{"formula": "Sn₄Cd₄Te₃Se₅", "sg": "No. 35", "xc": "r²SCAN+rVV10", "volume per atom [Å^3/atom]": 31.0}
{"formula": "NdAlH6", "sg": "R-3m", "xc": "DFT (PBEsol)", "remark": "not the ground state", "volume per atom [Å^3/atom]": 8.6}
{"formula": "cubic BaFeO₃", "sg": "No. 221", "xc": "r²SCAN+U", "volume per atom [Å^3/atom]": 12.4, "expt.": "BaFeO3 (R3m): volume 13.08 Å³/atom (293 K, diffraction)"}
{"formula": "Nb6C5N", "sg": "C2/m", "xc": "DFT (r2SCAN)", "volume per atom [Å^3/atom]": 11.2}